| formula | space group | case | theory | remark | result | experiment |
|---|---|---|---|---|---|---|
| trigonal CaBi2O6 | No. 162 | T = 600 K | r²SCAN | - | lattice contribution to the thermal conductivity parallel to a 4.0 W/mK; b-direction phonon thermal conductivity kph 4.0 W/mK; c-axis lattice thermal conductivity 1.9 W/mK | - |
| grattarolaite (Fe3O3(PO4)) | - | - | r²SCAN+U | - | average spin moment per Fe atom including induced moments 5 μB | - |
| SrZnInCd2 | C2 | - | r²SCAN | - | atomic volume 25.1 A^3/atom | - |
| V4Ni5 | I4/mmm | - | r²SCAN | - | EFG tensor eigenvalue Vzz for V 0.92 ×10²¹ V/m²; (Vxx − Vyy)/Vzz at the V site 0.44; unsigned quadrupole coupling constant (QCC) of V 1.16 MHz; position of the highest-frequency peak in the vanadium NQR spectrum 0.243 MHz | - |
| orthorhombic AgAu2In2 | No. 59 | - | r²SCAN | - | Drude plasma frequency 6.98 eV; Fermi velocity vF (rms) 11.3 ×10⁵ m/s; ρλ 11.8 ×10⁻¹⁶ Ω m²; minimum plasma energy ħω_p 6.00 eV; maximum Drude plasma frequency 7.70 eV; product of resistivity and electron mean free path along the most favourable axis 9.80 ×10⁻¹⁶ Ω m² | - |
| Ta2V4O9 | P-1 | - | r²SCAN+U | - | atomic volume 11.2 A^3/atom | - |
| trigonal CsRbGeF6 | No. 149 | - | r²SCAN | - | electron effective mass m* 0.59 m_e | - |
| tetragonal Cd4BeS5 | No. 82 | - | HSE | - | calculated lowest direct bandgap 2.60 eV; calculated fundamental gap including spin–orbit effects 2.58 eV | - |
| orthorhombic Cs2CdGe3Se8 | No. 19 | - | r²SCAN+D4 | - | a-axis length 7.754 Å; cell parameter along the b axis 12.812 Å; unit cell dimension c 17.900 Å | a = 7.705, b = 12.682, c = 17.821 Å (293 K, diffraction, on the paper's own axes) |
| stannite-type Ag2ZnGeS4 | - | - | DFT-LDA | - | atomic volume 20.2 A^3/atom | - |
| rhombohedral K2Zn3AlF12 | No. 166 | - | r²SCAN | - | per-atom electron population of the occupied F(2p) states 5.7; mean energy of the filled fluorine 2p states measured from the Fermi level -2.50 eV | - |
| trigonal AlSi2C2N | No. 156 | - | r²SCAN | - | calculated band gap 1.26 eV | - |
| monoclinic holmium chromate | No. 14 | - | r²SCAN | - | E_form -2.80 eV/atom | - |
| tetragonal Pt6AgZn | No. 123 | - | r²SCAN | - | optical dielectric constant (real part, 633 nm) -17; imaginary part of the relative permittivity at 633 nm 22 | - |
| La2RhPdP2O2 | P-4m2 | - | r²SCAN | - | Drude plasma frequency 3.89 eV; Fermi velocity vF (rms) 5.34 ×10⁵ m/s; ρλ 17.5 ×10⁻¹⁶ Ω m²; minimum plasma energy ħω_p 0.35 eV; maximum Drude plasma frequency 4.76 eV; product of resistivity and electron mean free path along the most favourable axis 11.7 ×10⁻¹⁶ Ω m² | - |
| monoclinic CsRbNiCl4 | No. 11 | - | r²SCAN+U+rVV10 shifted to the HSE06 gap | - | RI (long-wavelength limit) 1.67; optical dielectric constant 2.78; n at 589 nm 1.69; long-wavelength refractive-index anisotropy 0.035; optical anisotropy Δn (589 nm) 0.041; Abbe number (νd) 36 | - |
| C3H7ClOSn | P21/c | - | r²SCAN+rVV10 | - | E_form -0.46 eV/atom | - |
| SnMo6Te6 | C2/m | - | r²SCAN+rVV10 | - | avg. Bader vol. (Sn) 25.9 Å³; avg. Bader vol. (Mo) 15.3 Å³; avg. Bader vol. (Te) 37.3 Å³ | - |
| tetragonal KLi2PTe4 | No. 121 | - | r²SCAN+rVV10 | - | E_form -0.66 eV/atom | - |
| hexagonal Cs2K3NiAs2 | No. 194 | - | HSE | - | calculated band gap 0.71 eV | - |
| trigonal Cs3RbCr2O8 | No. 164 | - | r²SCAN | - | unsigned quadrupole coupling constant (QCC) of Cr 3.69 MHz; position of the highest-frequency peak in the chromium NQR spectrum 1.85 MHz | - |
| 1T-TaS2 | P-3m1 | Ge substituting for Ta, 1 in 9 | HSE06+D3(BJ) | - | energy of substitution 2.52 eV | - |
| monoclinic SrCuInTe3 | No. 11 | T = 300 K | r²SCAN+rVV10 | - | lattice contribution to the thermal conductivity parallel to a 0.82 W/mK; b-direction phonon thermal conductivity kph 1.4 W/mK; c-axis lattice thermal conductivity 0.85 W/mK | - |
| Sc2Cr4In3C3 | C2/c | - | r²SCAN | - | Sc 3d PDOS at EF (states/eV/Sc atom) 0.21; Cr 3d PDOS at EF (states/eV/Cr atom) 0.47; In 5s PDOS at EF (states/eV/In atom) 0.041; In 5p PDOS at EF (states/eV/In atom) 0.19; C 2p PDOS at EF (states/eV/C atom) 0.098 | - |
| orthorhombic Mg2Hf3Zr2 | No. 65 | - | r²SCAN | - | atomic volume 23.3 A^3/atom | - |
| hexagonal Zr3RhAl3Ge2 | No. 189 | - | r²SCAN | - | mean Bader effective charge QB of Zr 1.39 e; mean Bader effective charge QB of Rh -3.66 e; mean Bader effective charge QB of Al 1.39 e; mean Bader effective charge QB of Ge -2.34 e | - |
| monoclinic C7H7BrO | No. 4 | - | r²SCAN+rVV10 shifted to the HSE06 gap | - | nb(589 nm) 1.77; real part of the refractive index for E ∥ a at 589 nm 1.84; n(589 nm, E ⊥ ab) 1.84 | - |
| monoclinic Rb6AuBr5 | No. 12 | - | HSE | - | calculated band gap 4.50 eV | - |
| BiLa deposited on a-Al2O3 | - | - | r²SCAN with HSE06 band edges | a learned potential made the glass; doubtful | Schottky barrier to the valence band 5.00 eV | - |
| Td-MoTe2–single-layer HfS2 interface | - | - | r²SCAN+rVV10 with HSE06 band edges | this method failed a lab check: a barrier's change between two contacts, against spectra | Schottky barrier to the conduction band 0.264 eV; Schottky barrier to the valence band 1.789 eV | - |
| Na2ZnSnTe4 | I-4 | - | B3LYP | - | calculated Eg^dir 2.299 eV | - |
| monoclinic CuNbO3 | No. 12 | ε_[100] = +1.5%, uniaxial | HSE | - | calculated Eg^dir 2.428 eV; elastic strain energy 0.641 meV/atom; uniaxial tensile stress (negative in compression) 1.279 GPa | unstrained CuNbO3 (C2/m): smallest direct gap = 2.09 eV (powder, diffuse reflectance) |